Calculated properties

[r2SCAN] RhIn₆Ge₂ (rhodium indium germanide) (P6̄2m): volume = 22.0 Å³ per atom
[r2SCAN] Ba2Pd5B4 (C2/m): volume = 16.4 Å³ per atom
[PET-MAD-S 1.6 (machine-learned potential)] CaPt₂Sb₂ (calcium platinum antimonide) (P4/nmm): volume = 22.7 Å³ per atom
[r2SCAN] Pb₂HgUO₈ (lead mercury uranium oxide) (Pmmm): volume = 14.7 Å³ per atom
[r2SCAN+U] calcium chromate(VI) (CaCrO₄) (I4₁/amd): volume = 13.6 Å³ per atom [observed: volume 13.89 Å³/atom (diffraction)]
[PBEsol] intermetallic TaNb₂W₃Al₂ (C2): volume = 16.1 Å³ per atom
[HISS+SOC] AlIn2GaO4F4 (Cm): volume = 13.2 Å³ per atom
[WC] Ag1 Br1 O2 Sr2 (R3̄m): volume = 22.5 Å³ per atom
[r2SCAN+rVV10] Ba2YIn2Bi4 (C2/m): volume = 34.8 Å³ per atom
[r2SCAN] As1 Ba1 O8 P1 Zr1 (Cm), under biaxial strain of -2.4% in the (001) plane: volume = 15.0 Å³ per atom
[N12] rhombohedral nickel subselenide (R32): volume = 14.5 Å³ per atom [observed: volume 15.22 Å³/atom (diffraction)]
[r2SCAN] intermetallic Ti₃CrIr₂ (Cmmm): volume = 14.3 Å³ per atom
[r2SCAN+rVV10] PdCrTe4 (P2/m): volume = 25.5 Å³ per atom
[PBEsol] CaLa₂CoO₆ (calcium lanthanum cobalt oxide) (R3̄): volume = 12.5 Å³ per atom
[LDA] CdCo₂P₂ (cadmium cobalt phosphide) (I4/mmm): volume = 12.7 Å³ per atom
[rSCAN] BeZnS₂ (beryllium zinc sulfide) (P4̄m2), under biaxial strain of -1.5% in the (001) plane: volume = 16.5 Å³ per atom
[r2SCAN] Ir2O2F3 (Imm2): volume = 11.7 Å³ per atom
[r2SCAN] wurtz-stannite AgCd₂GaS₄: volume = 23.4 Å³ per atom [observed: volume 23.30 Å³/atom (293 K, diffraction)]
[r2SCAN] intermetallic Nb₅RuIr₄ (P4/mmm): volume = 15.8 Å³ per atom
[MACE-MPA-0 (machine-learned potential)] GdSiO (C2/m), +2% uniaxial strain along [11-20]: volume = 17.9 Å³ per atom
[r2SCAN] intermetallic Ni₂In₉ (P2/m): volume = 22.8 Å³ per atom
[r2SCAN] Hf3Zn4Al2 (C2/m): volume = 16.8 Å³ per atom
[r2SCAN] intermetallic RbSn (I4₁/acd): volume = 42.4 Å³ per atom [observed: volume 41.50 Å³/atom (295 K, diffraction)]
[HSE06] intermetallic MnNi₂Zn₄ (R3̄m) (remark: doubtful): volume = 13.4 Å³ per atom
[r2SCAN] Zr5Si2Sb2 (Cmce): volume = 20.9 Å³ per atom
[r2SCAN] intermetallic La₃MgIn₂ (P3̄m1): volume = 31.1 Å³ per atom
[rVV10] C₂₀H₁₇N₃O₃ (P1): volume = 9.5 Å³ per atom [observed: volume 10.45 Å³/atom (293 K, diffraction)]
[WC] CdHfN₂ (cadmium hafnium nitride) (I4₁/amd): volume = 12.6 Å³ per atom
[r2SCAN] Li3Te2 (P-1): volume = 24.9 Å³ per atom
[r2SCAN] intermetallic GdPd₂Ag (P4/mmm): volume = 18.2 Å³ per atom
[PBEsol] IrNiAg2Al6 (Amm2): volume = 14.6 Å³ per atom
[MACE-MPA-0 (machine-learned potential)] CsAcTeSe (R3m), +0.5% uniaxial strain along [11-20]: volume = 43.8 Å³ per atom